Computed values

Ti3FeNi2 (No. 123) was studied in r2SCAN meta-GGA, where its V/N equals 13.3 Å³ per atom.
Within MACE-MPA-0 (machine-learned potential), rocksalt germanium telluride is found to have a V/N of 27.1 Å³ per atom. In the lab, it shows a volume of 27.16 Å³/atom (diffraction).
Within r2SCAN+rVV10, BaSc2Sb2 (No. 139) is found to have a V/N of 31.0 Å³ per atom.
Within r2SCAN meta-GGA, LiCa6Ni5N6 (No. 47) is found to have a V/N of 14.8 Å³ per atom.